Simulation summary

1. Au₄Pd₂La (space group No. 139): r2SCAN cell volume per atom 19.2 Å^3/atom
2. Zn₃TeSe₂ (space group No. 9): r2SCAN Kurtz–Perry effective second-harmonic generation coefficient dKP 25.7 pm/V, max. d_SHG (all polarizations parallel) 35.3 pm/V, Miller's ratio 0.122 pm/V
3. chromium monosilicide (CrSi) (space group No. 198): rVV10 local spin moment on Cr 0.00 μB
4. AgCs₂F₃ (space group No. 15): r2SCAN avg. Bader vol. (Cs) 35.4 Å^3, avg. Bader vol. (Ag) 23.2 Å^3, avg. Bader vol. (F) 17.1 Å^3
5. gallium nitride (GaN): HSEsol cell volume per atom 11.1 Å^3/atom [observed: volume = 11.52 Å³/atom (diffraction)]
6. Be₂AcLiH₈ (space group No. 147): r²SCAN + SOC bandgap (r2SCAN, SOC included) 4.09 eV
7. MnFe2Si (space group Fm-3m), +1.5% uniaxial strain along [001], other dimensions held: HSE06 density of states within about 0.2 eV of the Fermi energy 0.594 states/eV per atom, near-EF spin polarization -55.89 %, largest single-site spin moment (m_max) 3.567 μB
8. Co₂PO₄Cl (space group No. 15): r²SCAN+U total magnetic moment per atom 0.00 μB/atom
9. TaO(AsO4) (space group Pnma): HSE06 calculated energy gap 4.76 eV
10. Nb2AlC (space group R3m): SevenNet-0 (machine-learned potential) (remark: without LO-TO splitting) highest Γ-point phonon frequency 605 cm⁻¹
11. ZrHfSrBaO₆ (space group No. 4): r2SCAN mass per unit volume 6.87 g/cm^3
12. UTlBr₄ (space group No. 15): r²SCAN+U shifted to the HSE06 gap α_direct at λ = 589 nm 1.3 per μm
13. CuRb₃Cl₅ (space group No. 72): r²SCAN+rVV10 shifted to the HSE06 gap real part of the refractive index for E ∥ a at 589 nm 1.72, refractive index nb at 589 nm 1.72, refractive index n in the crystallographic c direction at λ = 589 nm 1.78
14. AlMn₃Te₆ (space group No. 6), at a temperature of 300 K: r²SCAN+rVV10 50% thermal conductivity accumulation frequency 31 cm⁻¹, 90% thermal conductivity accumulation frequency 73 cm⁻¹
15. LiBaScF6 (space group P-31c): r2SCAN energy offset between the first and second valence bands 0.00 eV
16. Sc₂CdSe₄ (space group No. 227), vacancy on the Cd sublattice (V_{Cd}), growth conditions giving the lowest defect formation energy: r²SCAN+rVV10 with HSE06 band edges (remark: further charges may be stable) formation energy E_f of the defect with charge +2 for a Fermi level at the top of the valence band 1.49 eV, formation energy E_f of the defect with charge +1 for a Fermi level at the top of the valence band 2.54 eV, formation energy E_f of the defect with charge -2 for a Fermi level at the top of the valence band 2.39 eV